Computed values

crystal, space group, system, theory, remark, result, expt.
tetragonal BaSrZn₂Bi₄, I4mm, -, r2SCAN+rVV10, -, ρ_calc 8.13 g/cc, -
CaPd2Ag3, P6/mmm, -, r2SCAN meta-GGA, -, g(E_F) 0.28 per eV per atom, -
Ni2In3, P-3m1, "Li substituting for Ni, 1 in 12", r2SCAN meta-GGA, -, average DOS within approximately ±0.4 eV of the Fermi level 0.327 states/eV per atom, -
Cs3LaPu2S6, C2/m, -, r2SCAN+rVV10, -, Pu local moment 4.75 Bohr magnetons, -
monoclinic Ba₇Fe₆S₁₄, C2/c, -, r2SCAN+rVV10, -, "m_e* (DOS) 7.0 mₑ; electron effective density of states (Nc) at room temperature 4.6e+20 per cm³; energy separation to the next conduction band of the same spin 0.02 eV; m*_DOS,h 11 mₑ; effective density of states for holes at room temperature 8.7e+20 per cm³; energy separation to the next valence band of the same spin 0.01 eV", -
trigonal Zr₂CoCuSn₂, P3m1, (101̄2) slab, r2SCAN meta-GGA, -, surface energy σ 1.6 J/m^2, -
trigonal Sc₄ZrN₂, P3m1, -, r2SCAN meta-GGA, -, heat of formation -1.2 eV atom⁻¹, -
ScSeS, C2/m, electrons, HSE06+SOC, -, thermopower at 600 K for a doping level of 1e+18 cm⁻³ -570 μV/K; thermopower at 600 K for a doping level of 1e+19 cm⁻³ -373 μV/K; thermopower at 600 K for a doping level of 1e+20 cm⁻³ -186 μV/K; thermopower at 600 K for a doping level of 1e+21 cm⁻³ -59 μV/K, -
InCl3, C2/m, -, r2SCAN meta-GGA, -, heat of formation -1.4 eV atom⁻¹, formation enthalpy = -128.4 kcal/mol (298 K)
tetragonal Nb₂Pd₉Zn, P4/mmm, -, r2SCAN meta-GGA, -, ħω_p 2.16 eV; √⟨v_F²⟩ 3.64 ×10⁵ m/s; ρ_0λ product 45.8 ×10⁻¹⁶ Ω m²; minimum plasma frequency 1.77 eV; maximum plasma frequency 2.32 eV; resistivity × MFP along the best axis 38.0 ×10⁻¹⁶ Ω m², -
tetragonal ZnOs₂O₆, P4₂/mnm, -, r2SCAN meta-GGA, -, maximum local magnetic moment 1.02 Bohr magnetons; net magnetization 0.00 T; min(E_non-FM) − E_FM -93 meV per magnetic atom, -
Mg on GaAs(001), -, -, r2SCAN with HSE06 band edges, this method failed a lab check: a barrier's change between two contacts on one III–V crystal; this method failed a lab check: a barrier's change between two nitrides or other such compounds on Si or Ge, n-SBH 0.353 eV; p-SBH 0.872 eV, "Mg on GaAs: Schottky barrier for electrons = 0.66 eV (n-type, C-V), Schottky barrier for holes = 0.55 eV (single crystal, (100) face, p-type, I-V)"
orthorhombic ordered Mg₀.₂Zn₀.₈O, Immm, -, HSE06 hybrid DFT, -, calculated direct band gap 3.140 eV, "Mg0.2Zn0.8O (alloy, Fm-3m): smallest direct gap = 4.73 eV (film, abstract says band gap)"
orthorhombic Sc₃Mg₂Pd₃, Immm, -, r2SCAN meta-GGA, -, ⟨V_Bader⟩(Sc) 11.8 Å3; ⟨V_Bader⟩(Mg) 15.6 Å3; ⟨V_Bader⟩(Pd) 28.3 Å3, -
AgCuIn2Te4, I-42m, -, r2SCAN+rVV10, without LO-TO splitting, highest optical phonon frequency at Γ 179 1/cm, -
monoclinic MgSiSb₂, Cm, -, BEEF-vdW, -, volume per atom 31 Å³/atom, -
Ba2PuHfO6, R-3, -, r2SCAN+U, -, heat of formation -3.5 eV atom⁻¹, -
Ba2SrFe2O6, I4/mmm, -, r2SCAN+U, -, heat of formation -2.5 eV atom⁻¹, -
C17H16ClNO, P21, -, r2SCAN+rVV10, -, "m_e* (DOS) 5.4 mₑ; electron effective density of states (Nc) at room temperature 3.2e+20 per cm³; gap to the next-higher conduction band 0.09 eV; hole effective mass 3.9 mₑ; m*_DOS,h 5.7 mₑ; effective density of states for holes at room temperature 3.5e+20 per cm³", -
TaCo2B, P21/c, -, HSE06 hybrid DFT, -, heat of formation -0.2 eV atom⁻¹, -
rhombohedral TaW₃, R3̄m, -, r2SCAN meta-GGA, -, resistivity–mean free path product along the worst axis 12.3 ×10⁻¹⁶ Ω m², -
Ba2TeSe2, I4/mmm, holes, r2SCAN+SOC, -, thermopower at room temperature for a doping level of 1e+18 cm⁻³ 543 μV/K; thermopower at room temperature for a doping level of 1e+19 cm⁻³ 353 μV/K; thermopower at room temperature for a doping level of 1e+20 cm⁻³ 209 μV/K; thermopower at room temperature for a doping level of 1e+21 cm⁻³ 73 μV/K, -
K2NiF4-type caesium tetrachlorocadmate, -, -, r2SCAN+rVV10, -, E_hull 0.0 meV/atom; cohesive energy E_c 3.17 eV atom⁻¹; ρ_calc 3.74 g/cc, -
tetragonal Sc₂MgPt₉, P4/mmm, -, r2SCAN meta-GGA, -, imaginary part of the interband dielectric function at 0.5 eV 42; imaginary part of the interband dielectric function at 0.75 eV 30; imaginary part of the interband dielectric function at 1 eV 24; imaginary part of the interband dielectric function at 1.25 eV 24; imaginary part of the interband dielectric function at 1.5 eV 22; imaginary part of the interband dielectric function at 2 eV 27, -